Benchmark for La2Hf2O7 pyrochlore

Highest zone-center phonon (calculated without LO-TO splitting)
- calculated, DFT-r2SCAN: 756 cm⁻¹
- calculated, RPBE: 713 cm⁻¹
- calculated, DFT (LDA): 764 cm⁻¹
- calculated, HSEsol: 775 cm⁻¹
- calculated, B3LYP: 746 cm⁻¹
- calculated, PBE0: 762 cm⁻¹
- calculated, r²SCAN+rVV10: 762 cm⁻¹
- calculated, DFT-PBEsol: 747 cm⁻¹
- calculated, DFT-PBE: 728 cm⁻¹
- calculated, vdW-DF3-opt2: 751 cm⁻¹
- calculated, r²SCAN+D3(BJ): 762.2 cm⁻¹
- calculated, AM05: 753 cm⁻¹
- calculated, revPBE: 717 cm⁻¹
- calculated, HSE06+D3: 781 cm⁻¹
- expt.: 755 cm⁻¹ (pyrochlore, powder, highest Raman-active mode, F2g, Raman spectroscopy)

Thermal expansion at 300 K
- calculated, r²SCAN, quasi-harmonic to first order: 9 10⁻⁶/K
- calculated, DFT-r2SCAN: 9.6 10⁻⁶/K
- calculated, r²SCAN+rVV10, quasi-harmonic to first order: 8.2 10⁻⁶/K
- calculated, r²SCAN+rVV10: 8.6 10⁻⁶/K
- expt.: 8.76 10⁻⁶/K

Heat capacity at 300 K
- calculated, r²SCAN, quasi-harmonic to first order, at constant pressure, with the electrons' part, if any: 226.6 J/(K mol La2Hf2O7)
- calculated, r²SCAN+rVV10, quasi-harmonic to first order, at constant pressure, with the electrons' part, if any: 225.5 J/(K mol La2Hf2O7)
- expt.: 229.4 J/(mol K) (heat capacity, 298.15 K, adiabatic calorimetry)